DFT results

Compound; Space group; System; Theory; Remark; Result; observed
Cs1 Se3 V1; No. 20; -; PBEsol; -; lowest optical phonon frequency at Γ (imaginary shown as negative) 40.85 cm⁻¹; -
LiNbO3-type FeInO₃; -; -; UppASD on a fit to orders in HSE06; -; "Néel temperature used in the spin-dynamics simulation 563 K; frequency at the top of the magnon spectrum at 300 K 12.2 THz; magnon linewidth at the top of the spin-wave spectrum (300 K) 1.2 THz"; -
Pt3 S2 Sb2; No. 199; -; r2SCAN; -; "ε_2 at 0.5 eV excluding the intraband (Drude) term 65; ε_2 at 0.75 eV excluding the intraband (Drude) term 56; ε_2 at 1 eV excluding the intraband (Drude) term 50; ε_2 at 1.25 eV excluding the intraband (Drude) term 28; ε_2 at 1.5 eV excluding the intraband (Drude) term 25; ε_2 at 2 eV excluding the intraband (Drude) term 16"; -
K1 La1 Se2; No. 194; -; PBEsol; -; elastic Debye temperature θ_D 220.2 K; -
β-NiMn; -; -; HSE06; -; net magnetization 2.5 Bohr magnetons per atom; -
Co1 Fe1 La6 Mg2; No. 160; 57Fe Mössbauer spectrum; r2SCAN; -; "iron isomer shift referenced to α-Fe foil -0.37 mm/s; Fe quadrupole splitting -0.25 mm/s; EFG tensor eigenvalue V_zz for Fe -1.53 ×10²¹ V/m²; (V_xx − V_yy)/V_zz at the Fe site 0.01"; -
diamond cubic Si; -; Fᵢ–Zn_Si center; HSE06; -; "complex binding energy (Zn_Si⁰ + Fᵢ¹⁺ → (Zn_Si–Fᵢ)¹⁺, isolated defects minus complex) 1.07 eV; complex binding energy (Zn_Si¹⁻ + Fᵢ¹⁺ → (Zn_Si–Fᵢ)⁰, isolated defects minus complex) 1.32 eV; complex binding energy (Zn_Si²⁻ + Fᵢ¹⁺ → (Zn_Si–Fᵢ)¹⁻, isolated defects minus complex) 1.51 eV"; -
B1 C1 Na1; No. 194; -; r2SCAN; -; "shear modulus G 119 GPa; Young's modulus 280 GPa"; -
fluorite-type MnF₂; -; -; r²SCAN+U shifted to the HSE06 gap; -; "n_∞ 1.55; clamped-ion dielectric permittivity ε(∞) 2.39; optical constant n at 589 nm 1.56; Abbe number V_d 74; direct absorption onset at α = 1 μm⁻¹ 6.37 eV; calculated absorption onset relative to the band gap 1.07 eV"; "MnF2 (P42/mnm): refractive index = 1.4 (single crystal, at 6000 nm); MnF2 (rutile, P42/mnm): electronic permittivity = 2.25 (single crystal, along c, infrared reflectivity)"
Ba1 S2 Se1 V1; No. 38; -; r²SCAN + spin-orbit coupling; -; "orbital magnetic moment of vanadium with spins along the a axis -0.036 μB; V orbital moment for magnetization along the b axis -0.018 μB"; -
Ge2 O8 Pa1 Y1; No. 119; -; r2SCAN; -; m_e* along c 16 mₑ; -
O4 Pr4 Se3; No. 38; at 300 kelvin; r2SCAN; -; "a-axis κ_ph within one 100 nm crystallite 3.8 W m-1 K-1; intragranular κ_lat along the b axis (grain size 100 nm) 5.2 W m-1 K-1; lattice thermal conductivity κ_L of an individual 100 nm crystallite along the c axis 1.7 W m-1 K-1"; -
Ba2 I2 Te1; No. 164; -; r²SCAN+rVV10; -; formation energy per atom -2.0 eV/atom; -
Ca2 O4 Ti1; No. 62; Al_Ti, in the growth limit that most favours this defect; r²SCAN with HSE06 band edges; further charges may be stable; "ΔE_f(q = +1) with the Fermi energy at the VBM 1.16 eV; ΔE_f(q = -1) with the Fermi energy at the VBM 2.94 eV"; -
Cs1 O12 P4 Sm1; No. 14; -; r²SCAN shifted to the HSE06 gap; -; "n_∞ 1.63; clamped-ion dielectric permittivity ε(∞) 2.64; optical constant n at 589 nm 1.64; long-wavelength Δn 0.008; refractive-index anisotropy at 589 nm 0.009; Abbe number V_d 78"; -
S1 Se1 Ta1; No. 156; -; r²SCAN+rVV10; -; "mean atoms-in-molecules (AIM) basin volume for Ta 12.8 Å3; mean atoms-in-molecules (AIM) basin volume for Se 25.7 Å3; mean atoms-in-molecules (AIM) basin volume for S 23.7 Å3"; -
Im-3m W(110) on P21/c La2Si2O7(011); -; -; r²SCAN+rVV10; this method failed a lab check: work of separation; separation work 1.03 J/m2; -
cubic PbHfO₃; No. 221; -; optB88-vdW; -; calculated electronic band gap 2.5 eV; PbHfO3 (perovskite, Pbam): band gap = 3.4 eV (optical measurement)
Ag1 P1 S1; No. 62; -; HSE06 + spin-orbit coupling; -; "undoped a-axis Seebeck coefficient at 600 K 730 μV/K; undoped a-axis Seebeck coefficient at 900 K 548 μV/K; intrinsic S_bb(600 K) -195 μV/K; intrinsic S_bb(900 K) -185 μV/K; undoped thermopower at 600 K with ∇T along c 345 μV/K; undoped thermopower at 900 K with ∇T along c 273 μV/K"; -
Bi2 Pd2 Sr1; No. 11; (001) surface, outermost layer Sr, subsurface Bi; r²SCAN+rVV10; -; E_vac − E_F 2.5 eV; -
Pd₃S (001) on PrBr₃ (10-10); -; -; r²SCAN+rVV10 with HSE06 band edges; "this method failed a lab check: a barrier's change between two metals on one substrate; 4f levels left out"; "n-type Schottky barrier 1.39 eV; p-type Schottky barrier 2.92 eV"; -
Cl8 Na1 Rb2 U1; No. 10; -; r²SCAN+U; -; "electron effective mass for density of states calculations 12 mₑ; conduction-band effective DOS at 300 K 1e+21 per cm³; energy of the next same-spin conduction band above the lowest conduction band 0.00 eV; E_CBM(opposite spin) − E_CBM 0.45 eV; valence-band hole effective mass 13 mₑ; DOS effective mass m*_DOS (holes) 14 mₑ"; -
Hf3 O18 Y4 Zr3; No. 8; P = 7.5 GPa; BEEF-vdW; -; directionally averaged hole effective mass (harmonic mean) 1.358 mₑ; -
Li8 Pb1 Sn2; No. 166; -; r2SCAN; -; "Pb 6s partial density of states at the Fermi level per eV per Pb atom 0.015; Pb 6p partial density of states at the Fermi level per eV per Pb atom 0.68; Sn 5s partial density of states at the Fermi level per eV per Sn atom 0.015; Sn 5p partial density of states at the Fermi level per eV per Sn atom 0.48"; -